Calculated properties

Formula  Symmetry  Case  Method  Remark  Result  lab value
Ni2Al3 in which Co and In respectively replace 3 of 8 Ni and 1 of 12 Al atoms  -  -  r2SCAN  it fails the test of stability  volumetric change from elements to compound -3.57 %; formation energy relative to the pure elements -0.495 eV/atom; formation energy relative to competing phases 0.075 eV/atom  -
Sc4Se3S  R-3m  -  r2SCAN, quasi-harmonic to first order, at constant pressure, with the electrons' part, if any  -  r2SCAN-calculated heat capacity Cp at 300 K 193.6 J/(mol K)  -
Mn8Ge  Fmmm  -  r2SCAN  -  ΔE_hull 28 meV atom⁻¹; energy of cohesion 3.35 eV per atom; density of states at the Fermi energy 0.58 per eV per atom; bare linear specific-heat coefficient γb 12.24 mJ/(mol K²); theoretical density 6.40 g/cm³  -
GaAuBaGe2  I-4m2  -  r2SCAN  -  ΔE_hull 55 meV atom⁻¹; energy of cohesion 3.69 eV per atom; density of states at the Fermi energy 0.24 per eV per atom; bare linear specific-heat coefficient γb 2.85 mJ/(mol K²); theoretical density 8.01 g/cm³; formation energy per atom including spin-orbit coupling -0.486 eV per atom  -
Co3FeZr2  P63/mmc  -  r2SCAN  -  ΔE_hull 64 meV atom⁻¹; energy of cohesion 5.26 eV per atom; density of states at the Fermi energy 0.75 per eV per atom; bare linear specific-heat coefficient γb 10.62 mJ/(mol K²); theoretical density 8.08 g/cm³  -
(100)-oriented MoTaSi surface  Pnma  6.8 Å thick film  PBEsol+DMFT  -  electronic specific heat coefficient 4.722 mJ/(mol K²)  -
CaLaNi2As2  P-3m1  -  r2SCAN  -  ΔE_hull 14 meV atom⁻¹; energy of cohesion 4.56 eV per atom; density of states at the Fermi energy 0.29 per eV per atom; bare linear specific-heat coefficient γb 4.02 mJ/(mol K²); theoretical density 6.21 g/cm³  -
ZrYB4  Immm  -  r2SCAN  -  ΔE_hull 32 meV atom⁻¹; energy of cohesion 6.58 eV per atom; density of states at the Fermi energy 0.20 per eV per atom; bare linear specific-heat coefficient γb 2.82 mJ/(mol K²); theoretical density 5.54 g/cm³  -
LiAuF4  C2/c  -  r2SCAN  -  vibrational entropy at 50 K 18.6 J/(mol K); vibrational entropy at 100 K 48.6 J/(mol K); vibrational entropy at 200 K 105.6 J/(mol K); vibrational entropy at 298 K 151.2 J/(mol K); vibrational entropy at 600 K 244.8 J/(mol K); vibrational entropy at 1000 K 318.6 J/(mol K)  -
trigonal barium silicide (BaSi2)  P-3m1  -  PET-OMAD-S (machine-learned potential)  -  average linear CTE at 300 K 7.374 ×10⁻⁶ K⁻¹; average Grüneisen parameter at 300 K 0.726; molar heat capacity at constant pressure and 300 K 68.64 J/(mol K); absolute entropy at 298.15 K 95.64 J/(mol K)  BaSi2 (Pnma): linear thermal expansion coefficient 8.2 10⁻⁶/K (293 to 923 K)
Ca2Zr3O8  C2/m  -  r2SCAN, quasi-harmonic to first order, at constant pressure, with the electrons' part, if any  -  r2SCAN-calculated heat capacity Cp at 300 K 257 J/(mol K)  -
PtPd2BaAs2  I4/mmm  -  r2SCAN  -  ΔE_hull 84 meV atom⁻¹; energy of cohesion 4.32 eV per atom; density of states at the Fermi energy 0.41 per eV per atom; bare linear specific-heat coefficient γb 5.82 mJ/(mol K²); theoretical density 8.26 g/cm³; formation energy per atom including spin-orbit coupling -0.694 eV per atom  -
Cr8Mn3ZnS16  R3m  -  r2SCAN  -  vibrational entropy at 50 K 36 J/(mol K); vibrational entropy at 100 K 160 J/(mol K); vibrational entropy at 200 K 451 J/(mol K); vibrational entropy at 298 K 680 J/(mol K); vibrational entropy at 600 K 1137 J/(mol K); vibrational entropy at 1000 K 1487 J/(mol K)  -
RhMn2S6  C2/m  -  r2SCAN+rVV10  -  ΔE_hull 78 meV atom⁻¹; energy of cohesion 4.12 eV per atom; density of states at the Fermi energy 0.40 per eV per atom; bare linear specific-heat coefficient γb 8.55 mJ/(mol K²); theoretical density 4.12 g/cm³  -
Mn3OF5  C2/m  -  r2SCAN+U  -  ΔE_hull 41 meV atom⁻¹; density of states at the Fermi energy 0.22 per eV per atom; bare linear specific-heat coefficient γb 4.59 mJ/(mol K²); theoretical density 4.12 g/cm³  -
BeZn3Te4  P-43m  -  r2SCAN+rVV10  -  vibrational entropy at 50 K 44.8 J/(mol K); vibrational entropy at 100 K 116.8 J/(mol K); vibrational entropy at 200 K 224.0 J/(mol K); vibrational entropy at 298 K 296.0 J/(mol K); vibrational entropy at 600 K 430.4 J/(mol K); vibrational entropy at 1000 K 531.2 J/(mol K)  -
Ga2AuMgLa  Imm2  -  r2SCAN  -  ΔE_hull 40 meV atom⁻¹; energy of cohesion 3.64 eV per atom; density of states at the Fermi energy 0.41 per eV per atom; bare linear specific-heat coefficient γb 4.75 mJ/(mol K²); theoretical density 7.72 g/cm³; formation energy per atom including spin-orbit coupling -0.709 eV per atom  -
C6H5O2N  P-1  -  r2SCAN+rVV10  -  Cv(50 K) 31 J/(mol K); Cv(100 K) 57 J/(mol K); Cv(200 K) 92 J/(mol K); Cv(298 K) 127 J/(mol K); Cv(600 K) 217 J/(mol K); Cv(1000 K) 277 J/(mol K)  heat capacity 146 J/(mol K) (298.15 K, differential scanning calorimetry)
Co6Ti7B8  P6/m  -  a learned potential, quasi-harmonic to first order, at constant pressure, on a structure that the potential relaxed and DFT didn't  -  constant-pressure heat capacity at 300 K from a machine-learning potential 399 J/(mol K)  -
Sc3NS2  P-3m1  -  r2SCAN  -  ΔE_hull 77 meV atom⁻¹; energy of cohesion 5.86 eV per atom; density of states at the Fermi energy 0.38 per eV per atom; bare linear specific-heat coefficient γb 5.28 mJ/(mol K²); theoretical density 3.83 g/cm³  -
VBO4  P3121  element: V  r2SCAN+U, harmonic  -  ω_upper/ω_lower of the lowest-lying phonon gap (r2SCAN+U, 1 if none) 1.05; vibrational zero-point energy at the r2SCAN+U level 98.9 meV atom⁻¹; vibrational entropy at 298 K (r2SCAN+U) 86.4 J/(mol K); phonon band centre of V (r2SCAN with a Hubbard U correction) 430 cm^-1; mean force constant of the vanadium sublattice at the r²SCAN+U level 823 N/m; RMS displacement of V along one axis at 0 K (r2SCAN+U) 0.0385 Å  -
CdK4As2  R-3m  -  r2SCAN+rVV10  -  Cv(50 K) 94.5 J/(mol K); Cv(100 K) 142.8 J/(mol K); Cv(200 K) 165.2 J/(mol K); Cv(298 K) 170.1 J/(mol K); Cv(600 K) 173.6 J/(mol K); Cv(1000 K) 174.3 J/(mol K)  -
Ti5S2  C2/c  -  PBEsol+DMFT at 600 K with a fixed double counting  -  percentage of magnetic-ion-derived states at the poorer edge of the DMFT gap Eg, reported as 0 if Eg is zero or set by a wide band 0.00 %; electronic heat capacity coefficient by DMFT 18.48 mJ/(mol K²)  -
Cu3MgCa2As4  P-4m2  -  r2SCAN  -  ΔE_hull 58 meV atom⁻¹; energy of cohesion 3.57 eV per atom; density of states at the Fermi energy 0.13 per eV per atom; bare linear specific-heat coefficient γb 3.1 mJ/(mol K²); theoretical density 5.29 g/cm³  -